First-principles data

DFT (PBE) predicts that CoP (space group Pnma) has a mean atomic volume of 11.5 Å³ per atom. Measurements on it find a volume of 11.66 Å³/atom (diffraction).